{"formula": "AgMgGaTe₃", "sg": "Cm, no. 8", "xc": "HSE06", "calculated band gap [eV]": 1.0}
{"formula": "Cs3HoEr2Te6", "sg": "C2/m", "xc": "HSE06", "remark": "4f levels left out", "calculated band gap [eV]": 1.9}
{"formula": "Sr₂YScNi₄Zn₂", "sg": "C222, no. 21", "case": "fixed Sr₂YScPt₄Zn₂ cell", "xc": "AM05", "calculated band gap [eV]": 0.0}
{"formula": "Bi₂FeSnO₆", "sg": "P2₁/c, no. 14", "xc": "HSE06", "calculated band gap [eV]": 2.9}
{"formula": "C12H13ClN2OS", "sg": "P-1", "xc": "HSE06", "calculated band gap [eV]": 4.2}
{"formula": "CaPdO(AsO₄)", "sg": "P1̄, no. 2", "xc": "HSE06", "calculated band gap [eV]": 1.2}
{"formula": "Ba₃Pd₂As₂", "sg": "Immm, no. 71", "xc": "HSE06", "calculated band gap [eV]": 0.0}
{"formula": "CePtCuGe₂", "sg": "P4/nmm, no. 129", "xc": "r²SCAN+rVV10", "calculated band gap [eV]": 0.0}
{"formula": "Co3Pd2Pt3", "sg": "P3m1", "xc": "LDA", "calculated band gap [eV]": 0.0}
{"formula": "Mg₂ZnAsN", "sg": "P4/mmm, no. 123", "xc": "HSE06", "calculated band gap [eV]": 0.7}
{"formula": "LiBa2Al(CN2)4", "sg": "P212121", "xc": "HSE06", "calculated band gap [eV]": 5.4}
{"formula": "CrAu₂", "sg": "Pnma, no. 62", "case": "at p = 3 GPa", "xc": "HSE06", "calculated band gap [eV]": 0.0}
{"formula": "Bi₂In₂Te₅", "sg": "P3̄m1, no. 164", "xc": "rev-vdW-DF2", "calculated band gap [eV]": 0.0}
{"formula": "CS2", "sg": "Pnma", "case": "at 1.5 GPa", "xc": "HSE06+D3", "calculated band gap [eV]": 3.6}
{"formula": "RbK₂GeF₈", "sg": "P2/m, no. 10", "xc": "HSE06", "calculated band gap [eV]": 4.5}
{"formula": "FeCu₂", "sg": "Fmmm, no. 69", "case": "+0.75% equibiaxial strain in (001)", "xc": "PBEsol", "remark": "not the ground state", "calculated band gap [eV]": 0.0}
{"formula": "MnPt₅", "sg": "Cmmm, no. 65", "case": "-1% equibiaxial strain in (010)", "xc": "HSE06", "calculated band gap [eV]": 0.0}
{"formula": "alpha-HgS", "xc": "LDA", "calculated band gap [eV]": 1.0, "observed": "band gap 2.27 eV (roughly, an optical gap, at an unstated temperature)"}
{"formula": "In₄GaSb₂As₃", "sg": "Cm, no. 8", "case": "-1% equibiaxial strain in (100)", "xc": "PBEsol", "calculated band gap [eV]": 0.0}
{"formula": "SrPdAuSi₂(100)", "sg": "I4̄m2, no. 119", "case": "film thickness 6.5 Å", "xc": "HSE06", "calculated band gap [eV]": 0.0}
{"formula": "Ag5Al2", "sg": "I4/mmm", "case": "at 5 GPa", "xc": "HSE03", "calculated band gap [eV]": 0.0}
{"formula": "C₁₃H₁₀BrNO", "sg": "P1̄, no. 2", "xc": "HSE06", "calculated band gap [eV]": 4.0}
{"formula": "BaSrCo₄P₈", "sg": "P4/mmm, no. 123", "xc": "TM", "calculated band gap [eV]": 0.0}
{"formula": "Ba₃AlAs₃", "sg": "Cmce, no. 64", "xc": "DD-r²SCANH with spin-orbit coupling", "calculated band gap [eV]": 1.4}